First-principles data

A15 IrV3 (Pm-3n) / BLYP / formation energy per atom: -0.51 eV per atom
Mn2BaN2 (I4/mmm) / r²SCAN / mean atomic volume: 14.6 Å3/atom
Al5WTaTi (P4/mmm) / optB86b-vdW / formation energy per atom: -0.22 eV per atom
B2NP (P3m1) / PET-OMat-S (machine-learned potential) (remark: without LO-TO splitting) / ω_max(Γ): 959 cm-1
PdK2Br4 (P4/mmm), +1% uniaxial strain along [001] / LDA / mean atomic volume: 30.4 Å3/atom [measured: unstrained PdK2Br4 (P4/mmm): volume = 33.79 Å³/atom (diffraction)]
TlLaBrCl3 (Pmc21) / r2SCAN+rVV10 / magnetic moment: 0.00 μB per atom
CoLi2O3 (Cmc2_1) / r2SCAN+U / formation energy per atom: -1.55 eV per atom
Bi5Ba6Sb4 (Immm) / r2SCAN+rVV10 / theoretical density: 7.00 g cm⁻³ / E_compound − E_competing phases: 2 meV per atom / cohesive energy: 3.48 eV per atom / density of states at the Fermi level: 0.42 per eV per atom
(010) GaInAsP surface (Pmc2_1), 21.5 Å film / HSE06@PBE / surface electron affinity (EA): 4.02 eV
HgCd2I6 (Cc) / PBE / theoretical smallest direct gap: 2.37 eV
TiAl3-type Ga3Hf / PBE / theoretical density: 9.30 g cm⁻³ / E_compound − E_competing phases: -42 meV per atom / cohesive energy: 3.95 eV per atom / density of states at the Fermi level: 0.27 per eV per atom
γ-CuI (F-43m) / GFN1-xTB (tight binding) / conduction-band effective mass: 0.16 m₀ [measured: electron mass = 0.3 m_e (γ, zincblende)]